Mg2 O8 Sn3 in #12, for T = 600 K; r2SCAN; lattice thermal conductivity (a): 4.0 W/(m K); lattice thermal conductivity (b): 5.9 W/(m K); lattice thermal conductivity (c): 7.8 W/(m K)
I5 In2 Sc1 in #8; r2SCAN+rVV10; mean Bader basin volume (Sc): 12.1 Å³; mean Bader basin volume (In): 35.1 Å³; mean Bader basin volume (I): 49.4 Å³
ZnO/Mg₀.₂₅Cd₀.₀₆₂₅Zn₀.₆₈₇₅O heterojunction, pseudomorphic on GaN(0001); HSE06 + SOC (remark: this method failed a lab check: barrier for holes); hole barrier from the first layer into the second: 0.249 eV
Ag3 Np1 S4 in #13; r2SCAN; mean Bader charge (Ag): 0.53 e; mean Bader charge (Np): 2.01 e; mean Bader charge (S): -0.90 e
Au3 Ge4 Sr2 Zn1 in #115; PBEsol + SOC; resistivity at 300 K: 32.0 μΩ cm
Fe3 Ni1 in #71; r2SCAN; plasma frequency: 6.65 eV; rms Fermi velocity: 4.99 ×10⁵ m/s; resistivity times mean free path: 7.64 ×10⁻¹⁶ Ω m²; lowest plasma frequency: 6.45 eV; highest plasma frequency: 6.90 eV; resistivity times mean free path along best axis: 5.99 ×10⁻¹⁶ Ω m²
Ba1 Hg1 Se2 in #140; r2SCAN+rVV10; formation energy: -1.32 eV per atom
Al1 Ni2 Pt2 in #12; r2SCAN; density of states within about 0.2 eV of the Fermi level: 1.116 states/eV per atom; shear modulus (Hill average): 68.64 GPa; Young's modulus (Hill average): 186.8 GPa; Poisson's ratio (Hill average): 0.361; longitudinal speed of sound in a polycrystal: 4.807 km/s; transverse speed of sound in a polycrystal: 2.242 km/s
Au1 N1 Pt1 Sr2 in #123; HSE06; calculated band gap with spin-orbit coupling: 0.00 eV
K2NiF4-type CaNdAlO₄ in #107; derived from HSE06, and from the Bethe-Salpeter equation (on r2SCAN's bands, from G0W0's gap), with any spin-orbit correction; photon energy of the first bright exciton, with its try's spin-orbit shift: 5.67 eV
Zn2V3O8 in C2/m; r2SCAN+U; elastic constant (C11): 214 GPa; elastic constant (C12): 94.0 GPa; elastic constant (C13): 118 GPa; elastic constant (C22): 272 GPa; elastic constant (C23): 121 GPa; elastic constant (C33): 301 GPa
Be1 Ge1 N2 in #33; r2SCAN; switching barrier upper bound: 293 meV/atom; polar well depth upper bound: 293 meV/atom; non-polar reference's energy above the crystal: 293 meV/atom
Ag3VS4 in Pmn21; HSE06 + SOC; undoped conductivity over relaxation time (900 K): 0.0021 ×10¹⁸ per Ω m s
Cu6 La1 Sr2 in #191; r2SCAN; bulk modulus: 57 GPa
Al1 In1 S5 Te1 in #1; TM; mean electron effective mass: 0.76 electron masses
Au3 In1 Y1 in #59; r2SCAN; reflectance (450 nm): 53 %; reflectance (550 nm): 58 %; reflectance (633 nm): 65 %; reflectance (650 nm): 67 %
amorphous Ge44As24Se32; r2SCAN+rVV10 (remark: a learned potential made the glass); harmonic heat capacity (500 K): 0.325 J/(g K); harmonic heat capacity (600 K): 0.327 J/(g K)
Ba2 Cu1 F6 in #64; r2SCAN; site moments (Cu): 0.76 μB
C₆H₁₄O₄N₄S in #15; r2SCAN+rVV10; shear modulus: 9 GPa; Young's modulus: 23 GPa
glassy HfO₂-TiO₂ (30 mol% TiO₂, balance HfO₂); r2SCAN+rVV10 (remark: a learned potential made the glass); density: 7.765 g/cm³; Young's modulus: 130.574 GPa; mean coordination of the cations: 6.095; mean bond length: 2.058 Å; formation energy: -3.592 eV/atom
C1 N2 Ti8 in #12; r2SCAN; nearest neighbours (Ti–N): 2.01 Å; nearest neighbours (Ti–C): 2.06 Å
B-type Y₂O₃, p-type carriers; HSE06 + SOC; Seebeck coefficient at 300 K (doping 1e+18 per cm³): 692 μV/K; Seebeck coefficient at 300 K (doping 1e+19 per cm³): 495 μV/K; Seebeck coefficient at 300 K (doping 1e+20 per cm³): 307 μV/K; Seebeck coefficient at 300 K (doping 1e+21 per cm³): 152 μV/K
Sr3NiO in Pm-3m; r2SCAN+rVV10; density of states within about 0.2 eV of the Fermi level: 0.523 states/eV per atom
L10 PtFe, +0.8% (001) biaxial strain; optB88-vdW (remark: not the ground state); density of states within about 0.4 eV of the Fermi level: 1.307 states/eV per atom; largest spin moment on one atom: 2.905 μB [expt.: PtFe (P4/mmm): ordered moment 2.8 μB (for Fe, by neutron diffraction, on a bulk sample)]
rhombohedral BiFeO₃, Zn(Bi) center, 1 of 6 replaced; r2SCAN; substitution energy: 1.16 eV
P1 Ti3(100) surface in #86, outermost layer Ti, subsurface P and Ti; r2SCAN; work function: 3.55 eV
Ga1 O9 P3 in #9; r2SCAN; nearest neighbours (P–O): 1.48 Å; nearest neighbours (Ga–O): 1.94 Å
In1 N1 Sc2 in #194; r2SCAN; nearest neighbours (Sc–N): 2.23 Å; nearest neighbours (Sc–In): 3.14 Å
double perovskite La₂ZnPtO₆, La(Pt) center, in the growth regime where the defect forms most readily; r2SCAN with HSE06 band edges (remark: further charges may be stable); formation energy with Fermi level in mid gap: 2.37 eV
Pd4CuSi3 in P4/mmm; r2SCAN; volume: 13.7 Å³ per atom
Pd2 Te3 in #167; r2SCAN+rVV10; mean Bader charge (Pd): -0.14 e; mean Bader charge (Te): 0.09 e
F4 Mn1 Sr1 in #88; r2SCAN+U; electrons per atom (filled shells, Mn 3d): 5.1; band centre from the valence band top (filled shells, Mn 3d): -1.27 eV; electrons per atom (filled shells, F 2p): 5.8; band centre from the valence band top (filled shells, F 2p): -3.36 eV